Calculated properties

formula	symmetry	system	theory	atomic volume [A^3/atom]	lab value
tetragonal Li3AuO3	P4_2/mnm	-	r2SCAN+rVV10	10.4	volume 10.60 Å³/atom (diffraction)
Sr2CuIrO6	I4/m	-	GGA-PBEsol	12.1	-
BrCl7O2	P1	-	rev-vdW-DF2	25.8	-
OsSeI	P21/c	-	optB86b-vdW	22.7	-
hexagonal MnIrAl	P6_3/mmc	-	r²SCAN	14.2	-
ThMnC	P42/mmc	-	r²SCAN	18.1	-
rhombohedral Co3OsSb12	R-3	-	r²SCAN	23.8	-
InAlP2	P-4m2	-2.4% uniaxial strain along [100]	GGA-PBE	23.2	-
W6Co7	R-3m	-	r²SCAN	12.8	-
orthorhombic NiB	Cmcm	+1% equibiaxial strain in (001)	PET-MAD-S 1.6 (machine-learned potential)	8.0	unstrained NiB (Cmcm): volume 8.02 Å³/atom (diffraction)
tetragonal ScNi4B2	I4_1/amd	-	r²SCAN	10.2	-
orthorhombic CsFeO2	Ima2	-	HSE	18.7	-
orthorhombic TaCu3Po2Te2	Cmm2	-	r2SCAN+D4	26.8	-
orthorhombic BaSrLaGaO5	Ima2	spin polarisation off	r²SCAN	15.8	-
LiBO2	P21/c	-	r²SCAN	9.3	volume 9.26 Å³/atom (diffraction)
CaCu5-type LaCo5	P6/mmm	-	r²SCAN	14.7	volume 14.96 Å³/atom (diffraction)
cubic LiScNiSn	F-43m	-	r2SCAN+rVV10	15.4	-
ScMgNiSb2	R3m	-	r²SCAN	21.5	-
Ba2TiReO6	Fm-3m	-	r2SCAN+U	13.0	-
CdZnTe2	P3m1	-	Stillinger-Weber (force field)	31.0	-
tetragonal KAg2VS4	I-42m	-	r2SCAN+rVV10	22.8	-
AlB2-type MgB2	P6/mmm	-0.8% equibiaxial strain in (11-20)	PET-OMat-S (machine-learned potential)	9.5	unstrained MgB2 (P6/mmm): volume 9.68 Å³/atom (diffraction)
tetragonal Ca4SbAsO	I4mm	-	r²SCAN	24.3	-
orthorhombic Ca2AuN	Cmcm	-	GGA-PBEsol	19.1	volume 19.89 Å³/atom (diffraction)
rhombohedral ScGaN2	R-3m	-	PET-OMAD-S (machine-learned potential)	10.3	-
rhombohedral Li2O2	R-3	-	r²SCAN	10.8	Li2O2 (P63/mmc): volume 8.47 Å³/atom (diffraction)
rhombohedral Zr4C3O	R-3m	-	r²SCAN	12.9	-
A15 Mo3Ge	-	-	PET-OMat-S (machine-learned potential)	15.2	-
face-centered tetragonal In	-	ε_[100] = -1.2%, uniaxial	MACE-MPA-0 (machine-learned potential)	27.2	unstrained In (I4/mmm): volume 26.14 Å³/atom (diffraction)
triclinic BaGa2SnS6	P1	-	HSEsol	23.9	-
orthorhombic KBaNiGe	Cmcm	-	r²SCAN	38.7	-
tetragonal ZnC4O4	I-4	-	r²SCAN	12.0	-